How well do first-principles methods describe UO2 (Fm-3m)?

### Lattice constant a
| source | value | notes |
|---|---|---|
| BEEF-vdW | 5.457 Å | calculated |
| HSE06 hybrid DFT | 5.458 Å | calculated |
| revPBE | 5.45 Å | calculated |
| r2SCAN meta-GGA | 5.469 Å | calculated |
| B3LYP | 5.523 Å | calculated |
| BLYP | 5.5 Å | calculated |
| DFT-LDA | 5.318 Å | calculated |
| DFT (PBE) | 5.419 Å | calculated |
| PBE+D3 | 5.392 Å | calculated |
| vdW-DF3-opt2 | 5.391 Å | calculated |
| MS2 | 5.42 Å | calculated |
| AM05 | 5.351 Å | calculated |
| PBE0 | 5.462 Å | calculated |
| revTPSS | 5.383 Å | calculated |
| experiment | 5.469 Å | fluorite type |

### Debye temperature
| source | value | notes |
|---|---|---|
| r²SCAN+U | 393 K | calculated |
| experiment | 377 K | neutron diffraction |
| experiment | 385.1 K | fluorite, 296 K, from elastic constants, Hill average of measured single-crystal constants |
| experiment | 395 K | from Debye-Waller factor, using average atomic mass, neutron diffraction |

### Volume
| source | value | notes |
|---|---|---|
| RPBE | 13.57 Å³/atom | calculated |
| DFT-LDA | 12.53 Å³/atom | calculated |
| MS2 | 13.27 Å³/atom | calculated |
| r²SCAN+D4 | 13.55 Å³/atom | calculated |
| HSE06 hybrid DFT | 13.55 Å³/atom | calculated |
| revPBE | 13.49 Å³/atom | calculated |
| PBE+D3 | 13.06 Å³/atom | calculated |
| r²SCAN+D3 | 13.53 Å³/atom | calculated |
| r2SCAN meta-GGA | 13.63 Å³/atom | calculated |
| DFT (PBEsol) | 12.77 Å³/atom | calculated |
| PBE0 | 13.58 Å³/atom | calculated |
| BLYP | 13.87 Å³/atom | calculated |
| DFT (PBE) | 13.26 Å³/atom | calculated |
| revPBE+D3 | 13.05 Å³/atom | calculated |
| experiment | 13.63 Å³/atom | diffraction |

### C44
| source | value | notes |
|---|---|---|
| r²SCAN0 | 73 GPa | calculated |
| DFT-LDA | 87.3 GPa | calculated |
| vdW-DF-cx | 78.1 GPa | calculated |
| BLYP | 58.8 GPa | calculated |
| vdW-DF3-opt2 | 76.1 GPa | calculated |
| PBE+D3 | 72.2 GPa | calculated |
| RPBE | 58.9 GPa | calculated |
| DFT (PBE) | 67.1 GPa | calculated |
| r²SCANh | 68 GPa | calculated |
| r2SCAN meta-GGA | 66.2 GPa | calculated |
| DFT (PBEsol) | 78.9 GPa | calculated |
| revPBE+D3 | 70.6 GPa | calculated |
| optB88-vdW | 71.5 GPa | calculated |
| r²SCAN+D4 | 68.2 GPa | calculated |
| experiment | 64.1 GPa | fluorite, single crystal |
| experiment | 64 GPa | fluorite, single crystal |

### Density
| source | value | notes |
|---|---|---|
| r2SCAN meta-GGA | 10.96 g/cm³ | calculated |
| r²SCAN+U | 10.86 g/cm³ | calculated |
| HSE06 hybrid DFT | 11.03 g/cm³ | calculated |
| experiment | 10.96 g/cm³ | face-centred cubic |
| experiment | 10.75 g/cm³ | fluorite |
| experiment | 10.95 g/cm³ | uraninite, synthetic |

### Longitudinal speed of sound
| source | value | notes |
|---|---|---|
| r²SCAN+U | 5.43 km/s | calculated |
| experiment | 5358 m/s, or 5.358 km/s | - |
| experiment | 5552.7 m/s, or 5.5527 km/s | - |

### Shear modulus
| source | value | notes |
|---|---|---|
| DFT (PBEsol) | 97.3 GPa | calculated |
| DFT-LDA | 104 GPa | calculated |
| HSEsol | 98.1 GPa | calculated |
| AM05 | 97.5 GPa | calculated |
| revPBE+D3 | 90.3 GPa | calculated |
| vdW-DF3-opt2 | 94.6 GPa | calculated |
| RPBE | 80.5 GPa | calculated |
| DFT (PBE) | 87.5 GPa | calculated |
| r²SCAN+D4 | 88.3 GPa | calculated |
| revTPSS | 90.3 GPa | calculated |
| B3LYP | 85 GPa | calculated |
| r²SCAN+D3 | 88.7 GPa | calculated |
| r2SCAN meta-GGA | 86.6 GPa | calculated |
| PBE+D3 | 91.6 GPa | calculated |
| experiment | 87 GPa | cubic, 293 K, polycrystal average from single-crystal data |
| experiment | 83.1 GPa | - |
| experiment | 87.5 GPa | single crystal, 298 K, Voigt-Reuss-Hill average of ultrasonic single-crystal constants |
| experiment | 83.41 GPa | fluorite, 296 K, Hill average of measured single-crystal constants, ultrasonic pulse |

### Young's modulus
| source | value | notes |
|---|---|---|
| revPBE | 214 GPa | calculated |
| HSEsol | 257 GPa | calculated |
| r2SCAN meta-GGA | 227 GPa | calculated |
| revTPSS | 236 GPa | calculated |
| optB86b-vdW | 245 GPa | calculated |
| r²SCAN+U | 228 GPa | calculated |
| DFT-LDA | 273 GPa | calculated |
| vdW-DF-cx | 251 GPa | calculated |
| r²SCAN+rVV10 | 234 GPa | calculated |
| r²SCANh | 236 GPa | calculated |
| DFT (PBEsol) | 255 GPa | calculated |
| r²SCAN+D3 | 232 GPa | calculated |
| rev-vdW-DF2 | 244 GPa | calculated |
| DFT (PBE) | 229 GPa | calculated |
| experiment | 192 GPa | ceramic, depleted uranium |

### Poisson's ratio
| source | value | notes |
|---|---|---|
| vdW-DF-cx | 0.308 | calculated |
| r²SCAN+rVV10 | 0.309 | calculated |
| PBE+D3 | 0.308 | calculated |
| BEEF-vdW | 0.309 | calculated |
| rev-vdW-DF2 | 0.307 | calculated |
| r²SCANh | 0.313 | calculated |
| r²SCAN+D3 | 0.309 | calculated |
| optB88-vdW | 0.309 | calculated |
| r2SCAN meta-GGA | 0.311 | calculated |
| DFT (PBEsol) | 0.308 | calculated |
| DFT-LDA | 0.308 | calculated |
| r²SCAN0 | 0.31 | calculated |
| DFT (PBE) | 0.309 | calculated |
| optB86b-vdW | 0.308 | calculated |
| experiment | 0.302 | ceramic, density 10.37 g/cm3 |
| experiment | 0.324 | isotropic average of measured elastic constants |
| experiment | 0.32 | - |
| experiment | 0.321 | fluorite, ceramic, 300 K, corrected to full density, sound speeds |

### Bulk modulus
| source | value | notes |
|---|---|---|
| DFT (PBEsol) | 221 GPa | calculated |
| rev-vdW-DF2 | 211 GPa | calculated |
| DFT-LDA | 237 GPa | calculated |
| revTPSS | 206 GPa | calculated |
| r²SCAN+U, Reuss's bound at 300 K | 193 GPa | calculated |
| BEEF-vdW | 179 GPa | calculated |
| DFT (PBE) | 200 GPa | calculated |
| r2SCAN meta-GGA | 200 GPa | calculated |
| r²SCAN+D4 | 203 GPa | calculated |
| AM05 | 218 GPa | calculated |
| optB88-vdW | 206 GPa | calculated |
| B3LYP | 198 GPa | calculated |
| r²SCAN0 | 221 GPa | calculated |
| RPBE | 186 GPa | calculated |
| experiment | 212.7 GPa | single crystal, ultrasonic |
| experiment | 212 GPa | cubic, polycrystal, 293 K |